Calculated properties

tetragonal LiZnPS4 (space group I-4, #82) by G0W0 with spin-orbit coupling → calculated bandgap 4.57 eV [expt.: band gap 3.38 eV (powder, optical gap)]
GeTiO3 (space group P4mm) by GW (G0W0@PBE) → calculated bandgap 3.04 eV
orthorhombic SrCO3 (space group Ama2, #40) by HSE06 → calculated bandgap 6.48 eV
CsLaS2 (space group R-3m) by B3LYP → calculated bandgap 3.81 eV